First-principles data

crystal  space group  case  functional  remark  volume [Å³/atom]  experiment
Ag4SiGeS2Te4  Cm  1 + 1 superlattice  HSE06 hybrid DFT  -  27.6  -
EuY2O4I  P4/mmm  -  MACE-MPA-0 (machine-learned potential)  -  18.7  -
Ag₃Hf  P4/nmm  -  r2SCAN meta-GGA  -  18.6  -
La₃P₂Rh₉  P3̄m1  -  r2SCAN meta-GGA  -  17.4  -
Ca₄MgSe₅  R3̄m  -  PET-OMAD-S (machine-learned potential)  -  24.2  -
Co₄Ga₃Mg  R3̄m  -  GGA-PBEsol  -  11.7  -
copper(I) sulfide  P4₃2₁2  -  r2SCAN meta-GGA  -  14.5  volume = 15.02 Å³/atom (diffraction)
AgPSe  Pnma  -  r2SCAN meta-GGA  -  22.7  -
SnTi₃  Pm3̄m  +1% [111] uniaxial strain  GGA-PBEsol  -  17.5  -
Co₃Fe₅NiPd  Cm  -0.75% [010] uniaxial strain  SevenNet-0 (machine-learned potential)  -  11.8  -
Cr₃Mn₄  I4/mmm  -  GGA-PBEsol  -  10.7  -
Pb₂SeSrTe₂  C2  -  PET-OMat-S (machine-learned potential)  -  34.4  -
C₁₃H₁₅NO₅  P1̄  -  r2SCAN+rVV10  -  8.7  -
As₂GaInO₈  C2  -  GGA-PBEsol  doubtful: two programs disagree under PBEsol  15.5  -
NaLiHSiB3O8  P21/c  -  PBE+D3  -  9.9  volume = 9.90 Å³/atom (298 K, diffraction)
Al₄MoPt₂W  Pmmm  -  GGA-PBEsol  -  14.8  -
InS₃Sc  Cmc2₁  -  r2SCAN+rVV10  -  23.3  -
Mg14FeZn  Amm2  -  r2SCAN meta-GGA  -  21.0  -
Br₉Cs₃Li₂Pu  P3̄m1  -  r2SCAN+U  -  35.0  -
MnNi₄Pt₄  I4/mmm  -  HSE06 hybrid DFT  doubtful  13.8  -
NaMnVCl6  P-31c  -  r2SCAN+U  -  23.7  -
CuPdPtSn  I4̄m2  -  GGA-PBEsol  -  15.2  -
Al₅Ge₃  Cmmm  -  r2SCAN meta-GGA  -  16.8  -
CGe₃Si₂Sn₂  Cmm2  -  r2SCAN meta-GGA  -  21.3  -